DFT results

Na$_4$MgSi$_2$Se$_6$ [C2] by DFT-r2SCAN => CBM effective mass 0.79 m_0
VSb2Se4 [C2/m] by r2SCAN+rVV10 => stiffness coefficient c$_{44}$ 1.8 GPa, stiffness coefficient c$_{55}$ 13.3 GPa, stiffness coefficient c$_{66}$ 36.0 GPa, stiffness coefficient c$_{15}$ -3.4 GPa, stiffness coefficient c$_{25}$ 0.8 GPa, stiffness coefficient c$_{35}$ -1.5 GPa
CaMnGeO4 [Pnma] by r2SCAN+U => mean phonon frequency ⟨ω⟩ for Ca atoms 227 cm^-1, mean phonon frequency ⟨ω⟩ for Mn atoms 181 cm^-1, mean phonon frequency ⟨ω⟩ for Ge atoms 293 cm^-1, mean phonon frequency ⟨ω⟩ for O atoms 432 cm^-1
TiPt$_2$Zn$_2$Ga [Pmc2$_1$] by DFT-r2SCAN => imaginary part of the interband dielectric function at 0.5 eV 65, imaginary part of the interband dielectric function at 0.75 eV 46, imaginary part of the interband dielectric function at 1 eV 28, imaginary part of the interband dielectric function at 1.25 eV 34, imaginary part of the interband dielectric function at 1.5 eV 28, imaginary part of the interband dielectric function at 2 eV 20
YSc3Se6 [P21/m], Mg on Y's site, in the growth that favours it most by r2SCAN with HSE06 band edges => formation energy for E$_F$ in the middle of the band gap 0.62 eV
largely disordered IrTi/HfO$_2$, interfacial oxygen 7 nm⁻² by r2SCAN with HSE06 band edges (remark: a learned potential made the glass; doubtful) => barrier height Φ$_{Bp}$ 3.398 eV
BaSrAuSi$_3$ [Fmmm] by DFT-r2SCAN => modulus of rigidity 47.4 GPa, Young's modulus 115 GPa, Poisson's ratio ν 0.21, mass per unit volume 5.61 g cm⁻³, K 64.7 GPa, elastic anisotropy (universal index) 0.46
Zr$_3$Cu$_2$AuAl$_3$ [P-62m] by DFT-r2SCAN (remark: metallic, and in good metals electrons carry most of the heat) => bulk/shear modulus ratio 1.75, speed of longitudinal sound waves 5.73 km s⁻¹, transverse speed of sound 3.26 km s⁻¹, Debye sound velocity v$_D$ 3.63 km s⁻¹, T$_D$ 418 K, minimal lattice thermal conductivity (k$_{min}$) 1.0 W/m-K
amorphous silicon magnesium oxynitride (Mg/(Si+Mg) = 0.4, N/(N+O) = 0.46) by r2SCAN+rVV10 (remark: a learned potential made the glass) => harmonic vibrational heat capacity per unit mass at 100 K 0.232 kJ/(kg K), harmonic vibrational heat capacity per unit mass at 150 K 0.403 kJ/(kg K), harmonic vibrational heat capacity per unit mass at 200 K 0.551 kJ/(kg K), harmonic vibrational heat capacity per unit mass at 250 K 0.672 kJ/(kg K), harmonic vibrational heat capacity per unit mass at 300 K 0.771 kJ/(kg K), harmonic vibrational heat capacity per unit mass at 400 K 0.914 kJ/(kg K)
zinc-blende SiGe, $\mathrm{V_{Ge}}$–$\mathrm{H_{i}}$ complex, ordered alloy structure by DFT-r2SCAN (remark: v_Ge–H_i(0) can rearrange into a lower defect; v_Ge–H_i(-1) can rearrange into a lower defect) => transition level ε(0/-) measured from the VBM 0.30 eV
Sr$_3$Ac$_2$N$_4$ [C2/m] by DFT-r2SCAN => EFG V$_{zz}$ (Ac) -80.5 ×10²¹ V/m², quadrupole asymmetry parameter for actinium 0.35
HfIrCu$_4$ [F-43m], 193Ir Mössbauer resonance by DFT-r2SCAN => Ir isomer shift relative to Ir metal -0.28 mm/s, Ir quadrupole splitting 0.00 mm/s
CoNi$_3$Cu$_2$ [Pmn2$_1$] by EAM (force field) => minimum optical phonon frequency ω$_{min}$ at the Γ point (imaginary modes negative) 61.77 cm^-1
CuCr$_2$O$_7$·2H$_2$O [P2$_1$/c] by r2SCAN+U+rVV10 => site-resolved magnetic moment (Cu) 0.75 μ_B
Ca2Al2Sn2O9 [Pbcn] by DFT-r2SCAN => calculated E$_g$^dir 3.78 eV
Ca$_2$VWO$_6$ [I4/m] by r2SCAN+U => highest spin moment in any atom-centred sphere 1.45 μ_B
Fe$_3$Rh [Immm] by DFT-r2SCAN => site-resolved magnetic moment (Rh) 1.00 μ_B
AuAsO4 [I-4] by DFT (LDA) => CBM effective mass 2.22 m_0
RbScCr$_2$O$_8$ [P-3m1] by DFT-r2SCAN => average Bader volume per Rb atom 25.9 Å3, average Bader volume per Sc atom 8.4 Å3, average Bader volume per Cr atom 7.4 Å3, average Bader volume per O atom 18.0 Å3
ZnICl [Cmmm] by r2SCAN+rVV10 => c-axis electron effective mass 0.19 m_0, electron effective mass m$_e$* along the b direction 0.37 m_0, electron effective mass along the a axis 0.61 m_0
CuCdF$_4$ [I4/mcm] by r2SCAN+U => calculated band gap E$_g$ 3.66 eV
Ca2RuO4 [P21/c] by DFT-r2SCAN (remark: may be too low, without LO-TO splitting) => maximum phonon frequency 682 cm^-1
CsNiF$_3$ [Pm-3m] by PBEsol+U => directionally averaged hole effective mass (harmonic mean) 2.181 m_0, largest local spin magnetic moment μ$_{spin}$ 1.773 μ_B; vs lab value: CsNiF3 (P63/mmc): ordered moment = 2.26 μB (for Ni, neutron diffraction)
Zn$_2$P$_2$S$_6$ [C2/m] by optB86b-vdW => average volume per atom 19.8 A^3/atom
BaCa$_3$Rh [Imm2] by DFT-r2SCAN => average volume per atom 37.4 A^3/atom
LaMnSi$_3$ [Fmm2] by DFT-PBEsol (remark: doubtful: it relaxed to a cell whose proportions differ from the given one's by over 8%) => average volume per atom 17.0 A^3/atom
CuPtAl$_{12}$ [R-3] by EAM (force field) => minimum optical phonon frequency ω$_{min}$ at the Γ point (imaginary modes negative) 82.38 cm^-1
HfTi$_2$N [Cmmm] by DFT-r2SCAN => modulus of rigidity 102 GPa, Young's modulus 252 GPa
GeSe(100)/MgO(100) heterojunction by r2SCAN+rVV10 with HSE06 band edges => valence band offset of GeSe with respect to MgO 1.33 eV, conduction band offset of GeSe with respect to MgO -4.03 eV
cubic PbTiO$_3$(100) covered by Rh(100) by r2SCAN+rVV10 => shortest interatomic distance across the interface 2.05 angstrom, potential step due to the interface dipole 0.98 eV
CaMg$_2$S$_3$ [P-3m1] by optB88-vdW => calculated lowest direct band-gap energy E$_{dir}$ 3.486 eV
Ba$_5$AcS$_6$ [C2/m] by r2SCAN+rVV10 => Drude plasma frequency 2.47 eV, rms Fermi velocity ⟨v_F²⟩^(1/2) 5.72 ×10⁵ m/s, product of electrical resistivity ρ and carrier mean free path λ 47.1 ×10⁻¹⁶ Ω m², ω$_p$,min 2.36 eV, largest principal plasma frequency 2.65 eV, product of bulk resistivity and mean free path (ρ$_{0λ}$) along the optimal axis 41.3 ×10⁻¹⁶ Ω m²